Formula  Symmetry  System  Method  Remark  Result  experiment
trigonal NaLi$_{2}$LaBi$_{2}$ intermetallic  P$\bar{3}$m1  -  TASK  -  calculated smallest direct gap 1.829 eV  -
CoAlSi  P21/m  -  r2SCAN  -  volume 13 Å³ per atom  -
rhombohedral aluminum chromium rhodium oxide (AlCr$_{6}$Rh$_{3}$O$_{24}$)  R3  -  r2SCAN+U  -  density 3.51 g/cm³; energy above competing phases 23 meV/atom  -
BaF  Fddd  -  r2SCAN  -  cohesive energy 4.52 eV/atom; density 3.93 g/cm³  -
SrSn2  P-3m1  Bi substituting for Sn, 1 in 18  BEEF-vdW  -  calculated gap between filled and empty levels 0.000 eV  -
Na3LuO3  Pm-3m  -  r2SCAN0  -  volume 14 Å³ per atom  -
rhombohedral RhPd$_{4}$ intermetallic  R$\bar{3}$m  -  r2SCAN  -  site moments (Rh) 1.27 μB  -
rhombohedral ScVMn$_{4}$ intermetallic  R3m  -  r2SCAN  -  mean Bader basin volume (Sc) 11.3 Å³; mean Bader basin volume (V) 15.4 Å³; mean Bader basin volume (Mn) 16.5 Å³  -
rhombohedral In$_{2}$MgO$_{6}$Si  R$\bar{3}$  -  HSE06  -  volume 10 Å³ per atom  -
tetragonal Bi$_{2}$In$_{4}$PSb  I$\bar{4}$  +2% biaxial strain in the (001) plane  r2SCAN  -  volume 35 Å³ per atom  -
Ca$_{3}$WO$_{6}$(001) [P2$_{1}$/c] contacted by LaZn(110) [Pm$\bar{3}$m]  -  -  r2SCAN+rVV10 with HSE06 band edges  this method failed a lab check: a barrier's change between two metals on one substrate  electron barrier 0.56 eV; hole barrier 4.06 eV  -
Mg4Au3Zn  P4/mmm  -  r2SCAN  -  states at the Fermi level 0.29 per eV per atom  -
zincblende gallium monoarsenide  -  -  r2SCAN0  -  calculated least direct gap 2.32 eV  band gap 1.43 eV (bulk)
LuV2O6  P-1  (001) surface, ending in O over O and V  r2SCAN+U  -  empty surface states below conduction bottom 0.15 eV; tensile surface stress averaged over directions 2.2 N/m  -
hexagonal SrMgAl$_{4}$ intermetallic  P6/mmm  -  LDA  -  formation energy -0.2 eV per atom  -
tetragonal aluminum tin sulfide (AlSnS$_{2}$)  I4/mcm  -  r2SCAN  -  volume 24 Å³ per atom  -
2H-carborundum  -  -  r2SCAN  -  electronic permittivity 6.59; ionic permittivity 3.41; refractive index 2.57; birefringence 0.066; reflectance below the gap 0.193; electronic polarisability 3.21 Å³ per formula unit  electronic permittivity 6.51 (in the basal plane, long-wavelength limit of Cauchy fit to measured indices), refractive index 2.6686 (2H, at 500 nm); SiC (6-layer polytype, P63mc): size of the birefringence 0.043 (at 589 nm, Thibault's sodium-light value)
tetragonal AuIn$_{2}$Mg$_{2}$PdZr$_{2}$  P$\bar{4}$m2  -  r2SCAN+rVV10  -  reflectance at 589 nm 42.98 %; refractive index at 589 nm 2.819; extinction coefficient at 589 nm 2.278; refractive index at 193 nm 1.394; extinction coefficient at 193 nm 2.530  -
trigonal nickel manganese oxide (NiMn$_{2}$O$_{8}$)  P$\bar{3}$  -  r2SCAN+U+rVV10  -  rms displacement along one axis at 0 K (Ni) 0.043 Å; rms displacement along one axis at 0 K (Mn) 0.041 Å; rms displacement along one axis at 0 K (O) 0.066 Å  -
monoclinic Al$_{2}$CaO$_{6}$Si  Cc  magnesium atom occupying an aluminum lattice site (MgAl), site 4a at 0.01 0.41 0.52  HSE06  -  transition level above valence band (0/-1) 1.12 eV; transition level below conduction band (0/-1) 5.53 eV  -
monoclinic H$_{8}$KN$_{4}$Y  C2/c  -  r2SCAN  has imaginary modes  electronic permittivity 2.76; refractive index 1.66; birefringence 0.059; reflectance below the gap 0.062; electronic polarisability 13.5 Å³ per formula unit; highest polar longitudinal frequency 3502 cm-1  -
orthorhombic TaRh$_{6}$Au$_{2}$ intermetallic  Immm  -  r2SCAN  -  density 14.75 g/cm³; mean distance to the nearest neighbour 2.699 Å; lattice constant a 3.864 Å; lattice constant b 8.332 Å; lattice constant c 8.339 Å; mean distance from the Ta site to its 12 nearest neighbours 2.719 Å  -
tetragonal VGa intermetallic  P4/mmm  -  r2SCAN  -  reflectance (450 nm) 53 %; reflectance (550 nm) 50 %; reflectance (633 nm) 48 %; reflectance (650 nm) 48 %  -
orthorhombic cesium cerium telluride (Cs$_{2}$Ce$_{2}$Te$_{5}$)  Cmce  -  r2SCAN+rVV10  -  formation energy -1.4 eV per atom  -
cubic scandium cobalt silicide (Sc$_{4}$Co$_{7}$Si$_{6}$)  Im$\bar{3}$m  -  r2SCAN  -  states at the Fermi level per eV per atom of its element (Sc 3d) 0.44; states at the Fermi level per eV per atom of its element (Co 3d) 0.57; states at the Fermi level per eV per atom of its element (Si 3p) 0.20  -
tetragonal GePTa$_{4}$  P4/mcc  -  r2SCAN  -  states at Fermi level with spin-orbit coupling 0.60 per eV per atom  -
hexagonal DyCdGa intermetallic  P$\bar{6}$2m  -  HSE06  -  undoped Seebeck coefficient (300 K) -11 μV/K; undoped Seebeck coefficient (600 K) -19 μV/K; undoped Seebeck coefficient (900 K) -22 μV/K  -
NaLiRaSnSe4  I-4  -  r2SCAN  -  lattice constant a 7.393 Å; lattice constant c 8.641 Å; density 4.856 g/cm³; mean distance to the nearest neighbour 2.709 Å; shortest distance from Sn to its first shell of neighbours 2.536 Å; longest distance from Sn to its first shell of neighbours 2.536 Å  -
orthorhombic ordered CaGa$_{1.5}$Al$_{0.5}$  Fmmm  -  r2SCAN  -  permittivity at 633 nm (ε1) 0.87; permittivity at 633 nm (ε2) 25  -
BaMnPF  P4/nmm  -  WC  -  calculated band gap 0.0 eV  -
monoclinic Ba$_{2}$GaOSb  P2$_{1}$/m  -  HSE06 + spin-orbit coupling  -  undoped conductivity over relaxation time (third, 300 K) 4.7e-05 ×10¹⁸ per Ω m s; undoped conductivity over relaxation time (third, 600 K) 0.015 ×10¹⁸ per Ω m s; undoped conductivity over relaxation time (third, 900 K) 0.12 ×10¹⁸ per Ω m s  -
tetragonal Ca$_{3}$GaSn$_{12}$ intermetallic  P4/mmm  -  r2SCAN  -  electrons per atom (filled shells, Sn 5p) 2.6; band centre from the Fermi level (filled shells, Sn 5p) -2.92 eV  -